K4SiGeP4 (I222), uniaxial strain ε = +2% along [001]
functional: HSE
theoretical band gap: 1.86 eV

MgIr8 (I4/mmm)
functional: r²SCAN
theoretical band gap: 0.00 eV

Ba3MnRu2O9 (P-3m1)
functional: HSE
theoretical band gap: 1.94 eV

SnIrTe (P2_1)
functional: r²SCAN
theoretical band gap: 0.64 eV

LiAgAl2S4 (I-4)
functional: r2SCANh
theoretical band gap: 3.97 eV

NaLiYScSeS3 (R3m)
functional: HSE
theoretical band gap: 2.43 eV

BaTiF6 (R-3m)
functional: B3LYP
theoretical band gap: 6.82 eV

C16H13FN2O2 (P-1)
functional: r2SCAN+rVV10
theoretical band gap: 2.61 eV

V4O9 (Pnma), uniaxial strain ε = +1.5% along [010]
functional: LDA
theoretical band gap: 0.00 eV

Ru7Ge4 (Imm2)
functional: r²SCAN
theoretical band gap: 0.00 eV

2-MnP4
functional: revPBE
theoretical band gap: 0.41 eV
lab value: MnP4 (monoclinic 8-layer (8L), C2/c): band gap = 0.28 eV (single crystal, thermal gap, twice the resistivity activation energy, resistivity vs temperature)

La3GaO (P4/mmm)
functional: r²SCAN
theoretical band gap: 0.00 eV

GaSc4InN6 (P3m1)
functional: LDA
theoretical band gap: 0.34 eV

MgNiFeRuO6 (R3)
functional: HSE
theoretical band gap: 2.12 eV

Sr2Au2SSeF2 (P4mm)
functional: LDA
theoretical band gap: 0.19 eV

Cu2MgSiS4 (I-42m)
functional: HSE06+D3
theoretical band gap: 3.16 eV
lab value: Cu2MgSiS4 (Pmn21): optical gap = 3.2 eV (at an unstated temperature, by diffuse reflectance)

orthorhombic CsPbBr3, (010) in-plane biaxial strain of -1.5%
functional: GGA-PBEsol
theoretical band gap: 2.62 eV

PdSeO4 (C2/c)
functional: r2SCAN+rVV10
theoretical band gap: 1.65 eV

CeHf3O8 (P1)
functional: r²SCAN
theoretical band gap: 2.20 eV

CdBi2S4 (C2/m)
functional: HSEsol
theoretical band gap: 1.97 eV

AcBeUN3 (P2_1/m)
functional: HSE
theoretical band gap: 0.00 eV

HfNb2Se6 (C2/m)
functional: HSE
theoretical band gap: 0.00 eV

SrNiGeN (P4/nmm)
functional: GGA-PBEsol
theoretical band gap: 0.00 eV

AgCuHgGeS4 (I-4), constrained to the AgCuHgSnS4 lattice
functional: MS1
remark: doubtful: the gap is so narrow that the bands may be crossed or inverted
theoretical band gap: 0.06 eV